Electron affinity
- palladium: 0.56 eV
- silver: 1.30 eV
- cadmium: no stable anion
- indium: 0.38 eV
- tin: 1.11 eV
- antimony: 1.05 eV